First-principles data

According to r2SCAN+rVV10, amorphous Si$_{0.77}$Zr$_{0.18}$B$_{0.05}$O$_{1.293}$N$_{0.454}$ (remark: a learned potential made the glass) has a longitudinal wave velocity of 6.42 km s⁻¹ and a S-wave velocity of 3.71 km s⁻¹.
According to rVV10, LaCoGe$_3$ (I4mm, tetragonal) has a longitudinal wave velocity v$_l$ of 4.64 km s⁻¹, a transverse acoustic velocity of 2.62 km s⁻¹ and a Debye temperature (Θ$_D$) of 322 K.
According to optB88-vdW, half-Heusler TiNiSn (F-43m) has a longitudinal wave velocity v$_l$ of 5.49 km s⁻¹, a transverse acoustic velocity of 3.06 km s⁻¹ and a Debye temperature (Θ$_D$) of 392 K. As measured, it has a Debye temperature of 417 K (calorimetric, low-temperature specific heat).
At the rev-vdW-DF2 level, AlSb (F-43m) shows a longitudinal wave velocity v$_l$ of 4.65 km s⁻¹, a transverse acoustic velocity of 2.65 km s⁻¹ and a Debye temperature (Θ$_D$) of 281 K. Experiment gives AlSb (F-43m) a longitudinal speed of sound of 4.85 km/s (298 K), a transverse speed of sound of 2.84 km/s and a Debye temperature of 295 K (sphalerite, 300 K).